Formula & Symmetry & Functional & Result & lab value \\
\hline
BaHfP2 & R-3m & r²SCAN & mean surface energy of the equilibrium shape 0.52 J/m²; share of the equilibrium shape on its main form of face 99 %; flatness of the equilibrium shape 1; elongation of the equilibrium shape 1.12; sphericity of the equilibrium shape 0.81; formation energy of a 5 nm particle -1.204 eV per atom & - \\
RaSrLuBiO6 & Pc & r²SCAN & energy above hull 26 meV/atom; cohesive energy 5.31 eV/atom; density 8.60 g/cm³; formation energy with spin-orbit coupling -2.570 eV/atom & - \\
CoO2 & I4_1/amd & r2SCAN+U & formation energy -0.8 eV per atom & - \\
Al2S3 & R-3c & r²SCAN & density 2.89 g/cm³; energy above competing phases 38 meV/atom; cohesive energy 4.42 eV/atom & density = 2.36 g/cm³ (γ); Al2S3 (P61): cohesive energy = 4.59 eV per atom (heats of formation) \\
Na2Pb2MgO6 & C2/m & r²SCAN & mean Bader charge (Na) 0.88 e; mean Bader charge (Pb) 2.05 e; mean Bader charge (Mg) 1.75 e; mean Bader charge (O) -1.27 e & - \\
Ruddlesden-Popper Sr2TiO4 & - & r²SCAN & formation energy -3.3 eV per atom & formation enthalpy = -2288 kJ/mol (298 K, Kubaschewski's thermochemical tables) \\
Na4CoTeO6 & P2/c & r2SCAN+U & magnetisation 0.25 T & - \\
monoclinic NbSb2 (20-1)/cubic Gd2O3 (110) interface & - & r2SCAN+rVV10 & shortest distance across 2.08 Å; interface dipole 2.00 eV & - \\
CH6MnN10 & P21/c & r²SCAN & Neel temperature 200 K; mean field temperature 281 K; Curie Weiss temperature -283 K; magnon bandwidth 30 meV; fastest magnon speed 18 km/s; slowest magnon speed 13 km/s & - \\
CaY2Se3 & Immm & r²SCAN & interband ε2 (3 eV) 0.93; interband ε2 (5 eV) 6.8 & - \\
Fe3MoO6 & Ia-3 & r2SCAN+U & largest atomic moment 3.94 μB; magnetisation 0.00 T; lead of parallel spins over the best other order -153 meV per magnetic atom & - \\
HfTiFe3As2 & R3m & MACE-MPA-0 (machine-learned potential) & volume 14 Å³ per atom & - \\